DFT results

| Compound | Space group | Case | Theory | Remark | Result | lab value |
|---|---|---|---|---|---|---|
| orthorhombic copper germanate | - | +1% biaxial strain in the (001) plane, other dimensions held | rVV10 | not the ground state; without LO-TO splitting | maximum zone-center phonon frequency (no LO-TO splitting) 781 cm⁻¹ | unstrained CuGeO3 (orthorhombic, non-dimerized, Pmma): highest zone-centre phonon 890.9 cm⁻¹ (single crystal, inelastic neutron scattering) |
| YAlO3(001) (Pnma)/LaAlO3(11-20) (R-3c) interface | - | - | r2SCAN+rVV10 | - | ideal work of separation (W_sep) 3.91 J m-2; closest atomic contact across the interface 1.87 Å; interfacial dipole shift 0.0225 eV | - |
| TlPbIn2Br6 | No. 146 | - | r2SCAN+rVV10 | - | Fermi-level DOS including spin-orbit effects 0.14 per eV per atom | - |
| Ti8GaC4 | I4/m | - | r²SCAN | - | unit-cell parameter a 10.56 Å; lattice parameter c 3.115 Å; calculated density 4.790 g/cm³; mean nearest-neighbor separation 2.159 Å | - |
| CsRbTl2Cl8 | No. 82 | - | r2SCAN+rVV10 shifted to the HSE06 gap | - | ordinary index n_o at 589 nm (E ⊥ c) 1.79; refractive index at 589 nm for light polarized along c 1.78 | - |
| Pb2CuPaS5 | No. 36 | - | r2SCAN shifted to the HSE06 gap+SOC | - | n_∞ 2.96; high-frequency dielectric constant ε_∞ 8.75; refractive index at 589 nm 3.45; long-wavelength birefringence 0.247; optical birefringence at 589 nm 0.405; lowest photon energy with direct absorption coefficient α_dir ≥ 1 μm⁻¹ 1.94 eV | - |
| Ca4PdZn | No. 123 | - | r²SCAN | - | imaginary part of the interband dielectric function at 3 eV 3.9; imaginary part of the interband dielectric function at 5 eV 3.5 | - |
| Pd2InF8 | No. 12 | - | PBEsol | - | ΔE_f -1.6 eV per atom | - |